When lanthanum nickel antimonide (LaNi4Sb2) (P4_2/mnm) is calculated with DFT (r2SCAN), the La 5d orbital occupancy per atom is 2.5, the occupied La 5d band center relative to the Fermi level is -2.92 eV, the La 4f orbital occupancy per atom is 0.2, the occupied La 4f band center relative to the Fermi level is -1.90 eV, the Ni 3d orbital occupancy per atom is 8.9 and the occupied Ni 3d band center relative to the Fermi level is -1.64 eV.
When neutral antisite Te on the Se sublattice (next to 4 Hg) in CdHg5Se2Te4 (Cm) (36 atoms per supercell, pure elements as reference) is calculated with DFT (r2SCAN) (remark: doubtful: it includes the strain energy of another functional's geometry), the formation energy E_f is 0.2 eV.
We ran r²SCAN+U shifted to the HSE06 gap on CaV2O(PO4)2 (Pnma) and found that its calculated absorption edge offset above E_g is 0.45 eV, its threshold energy for direct absorption of 10 per micrometer is 4.68 eV, its direct optical absorption coefficient α at λ = 589 nm is 0.00 per μm and its ideal PCE at 0.5 μm absorber thickness (direct transitions only) is 6.8 %.
When Ga4PAs2Sb (P-4m2) is calculated with DFT-PBEsol (remark: without LO-TO splitting), the ω_max(Γ) is 335 cm^-1.
We ran r²SCAN+rVV10 on cesium rubidium gold antimonide (CsRbAuSb) (P2_1/m) and found that its hole band mass in a direction inclined at 2° to [100] is 1.3 mₑ, its hole eff. mass (b direction) is 1.7 mₑ and its hole eff. mass (2° from ab-plane normal) is 13 mₑ.
We ran DFT (r2SCAN) on Ba3GeO4 (Pmn2_1) and found that its Tr(ε_∞)/3 is 4.15.
When BaMg6In2 (P4/mmm) is calculated with PBEsol+SOC, the electronic density of states near the Fermi level (within about 0.2 eV) is 0.432 states/eV per atom.
When AuSbSe2 (R-3m) is calculated with GAM, the electronic density of states near the Fermi level (within about 0.2 eV) is 0.284 states/eV per atom and the Fermi-surface average of v_F is 5.465 10⁵ m/s.
When Nb vacancy in Au3NbTe4 (P-43m) is calculated with hybrid DFT (HSE06) (remark: further charges may be stable), the trap level E_t − E_v (0/1+) is 0.21 eV, the donor ionization energy (0/1+) is 1.36 eV, the trap level E_t − E_v (3−/0) is 0.78 eV, the trap depth E_c − E_t (3−/0) is 0.80 eV, the trap level E_t − E_v (5−/3−) is 1.10 eV and the trap depth E_c − E_t (5−/3−) is 0.48 eV.
We ran PBE0 on Si on Zr's site next to interstitial F in monoclinic ZrO2 (P21/c) (remark: Si_Zr–F_i(+1) can rearrange into a lower defect; Si_Zr–F_i can rearrange into a lower defect; the host may rearrange around Si_Zr–F_i(+1); the host may rearrange around F_i(0); F_i can rearrange into a lower defect) and found that its E_bind (Si_Zr^{•} + F_i^{×} ⇌ (Si_Zr-F_i)^{•}, energy cost of separating the pair) is 0.49 eV.
When thallium manganese bromide (Tl3MnBr6) (P-1) is calculated with r²SCAN+U+rVV10, the magnetic moment is 0.0 μB/atom.
When a (101)-oriented slab of intermetallic Nb2Pt (~12 Å thick, outermost Nb replaced by V) is calculated with DFT-PBEsol, the electron work function is 4.4 eV.
We ran DFT (r2SCAN) on La3PuO4Cl4 (Pmm2) and found that its hole mass along the a-axis is 12 mₑ.
When yttrium iron gallium carbide (YFe2Ga2C) (P4/mmm) ((001) biaxial strain, ε = -3%) is calculated with SOGGA, the wavenumber of the lowest-lying optical phonon at the Brillouin zone centre (negative if imaginary) is 129.7 cm^-1.
When GdFeO3 (Pnma) is calculated with r²SCANh, the calculated E_g is 3.1 eV. Experiment gives it a band gap of 2.18 eV (powder, UV-vis diffuse reflectance).
When cerium gadolinium selenide (CeGdSe3) (Pnma) is calculated with r²SCAN+rVV10, the cohesive energy is 5.55 eV/atom and the mass per unit volume is 6.82 g cm⁻³.